Calculated properties

r2SCAN+rVV10 run on RbCl (110)/BaAgSb (10-12) stack, coincidence cell 2 finished: work of separation = 0.626 J/m², shortest distance across = 3.09 Å, interface dipole = -1.05 eV
DFT-r2SCAN run on Rh₂Co₃ (Immm, No. 71) finished: mean interband ε2 from 800 to 2500 nm = 46
DFT-r2SCAN run on Ni₁₂MgB₅ (Immm, No. 71) finished: volume = 9 Å³/atom
r2SCAN with spin–orbit coupling run on BiKP₂S₆ (P2₁, No. 4) finished: undoped carriers of each sign (900 K) = 6.9e+15 per cm³
r2SCAN+U run on InCoBaO₄ (P2₁2₁2₁, No. 19) finished: density = 6.10 g/cm³, energy above competing phases = 104 meV/atom
PBEsol+DMFT at 600 K with a fixed double counting run on Ru₂Mg₂O₇ (I4₁22, No. 98), double counting: fixed, bands: pbesol, kelvin: 600 finished: magnetic ions' share of the states at the poorer edge of the gap by DMFT, taken as 0 if there is no gap or a wide band sets it = 0.00 %
DFT-r2SCAN run on Sr3MgNb2O9 (P-3m1) (remark: has imaginary modes) finished: electronic permittivity = 4.25, refractive index = 2.06, birefringence = 0.035, reflectance below the gap = 0.120, electronic polarisability = 23.9 Å³ per formula unit, highest polar longitudinal frequency = 856 cm-1
DFT-r2SCAN run on Pd₈Mn₂Sc (C2/m, No. 12) finished: mean Bader basin volume (Sc) = 9.8 Å³, mean Bader basin volume (Mn) = 11.2 Å³, mean Bader basin volume (Pd) = 16.9 Å³
r2SCAN+rVV10 run on monoclinic TaS₃, evaluated at temperature T = 300 K finished: median speed (heat carriers along the best direction) = 2.0 km/s, median lifetime (heat carriers along the best direction) = 14 ps
r2SCAN+rVV10 run on NiYSb (F-43m, No. 216) finished: bulk modulus = 101 GPa
vdW-DF-cx run on AuSrSi₃ (I4mm, No. 107) finished: lattice constant a = 4.425 Å, lattice constant c = 9.813 Å; vs measured: a = 4.409, c = 9.947 Å
r2SCAN+rVV10 run on 52.7B₂O₃-32.1CaO-15.3SiO₂ glass (mol%) (remark: a learned potential made the glass) finished: mean Born charge (B) = 2.21 e, mean Born charge (Ca) = 2.36 e, mean Born charge (O) = -1.62 e, mean Born charge (Si) = 3.23 e
rVV10+SOC run on IrRuLaAs₂ (I-4m2, No. 119) finished: volume = 20 Å³/atom
DFT-r2SCAN run on Zr3Cu4Si6 (I4/mmm) (remark: without LO-TO splitting) finished: top optical phonon = 509 cm-1
r2SCAN+rVV10 run on PdTlRbCl₄ (Pmmm, No. 47) finished: energy of formation = -1.3 eV/atom
r2SCAN with HSE06 band edges run on WIr on InGaAs2(001) (remark: this method failed its lab check) finished: electron barrier = 0.15 eV, hole barrier = 0.37 eV
DFT-r2SCAN run on InZn₈Ag₄ (Pmm2, No. 25) finished: states at the Fermi level = 0.24 per eV per atom
DFT-r2SCAN run on Sr2AgCdSnBi (P3m1) finished: net moment = 0.0 μB/atom
DFT-r2SCAN run on In₆LaCa₅ (Cmmm, No. 65) finished: elastic constant (C44) = 38.5 GPa, elastic constant (C55) = 39.6 GPa, elastic constant (C66) = 8.6 GPa
r2SCAN0 run on YCl₃ (C2/m, No. 12) finished: lattice constant a = 6.932 Å, lattice constant b = 11.967 Å, lattice constant c = 6.589 Å, cell angle β = 109.86 degrees; vs measured: a = 6.92, b = 11.94, c = 6.44 Å (diffraction, on the paper's own axes)
DFT-r2SCAN run on Ga₁₀Mg₂Ca (Fmmm, No. 69) finished: volume = 19 Å³/atom
r2SCAN+rVV10 run on NiTeO3 (R-3) finished: net moment = 0.0 μB/atom
DFT-HSE06 run on ZnAg₂SiTe₄ (I-4, No. 82) finished: mean electron mass = 0.13 m_e
r2SCAN+rVV10 run on IrRbTe₂ (R-3m, No. 166) finished: calculated band gap = 1.1 eV
DFT (LDA) run on In5P2As2Sb (I-4m2) finished: energy of formation = -0.2 eV/atom
optB88-vdW run on Pb2ScBiO6 (R-3) finished: calculated smallest direct gap = 1.625 eV
r2SCAN+rVV10 run on C₆H₉KO₈ (P2₁, No. 4) finished: electrons per atom (filled shells, O 2p) = 4.7, band centre from the valence band top (filled shells, O 2p) = -3.44 eV
DFT-r2SCAN run on ZrBi₁₂O₂₀ (I23, No. 197) finished: shear modulus = 32.5 GPa, Young's modulus = 82 GPa
DFT-r2SCAN run on Zn₄ScBa (P6/mmm, No. 191) finished: interband ε2 (0.5 eV) = 38, interband ε2 (0.75 eV) = 46, interband ε2 (1 eV) = 33, interband ε2 (1.25 eV) = 21, interband ε2 (1.5 eV) = 17, interband ε2 (2 eV) = 13
r2SCAN+U run on Mn2FeNbO6 (R3) finished: calculated band gap = 1.9 eV
revPBE+D3 run on anosovite-type Ta₃N₅ finished: volume = 13 Å³/atom; vs measured: volume = 12.73 Å³/atom (diffraction)
r2SCAN+rVV10 run on AgCuSF6 (P1) finished: largest atomic moment = 0.74 μB, magnetisation = 0.00 T, lead of parallel spins over the best other order = -38 meV per magnetic atom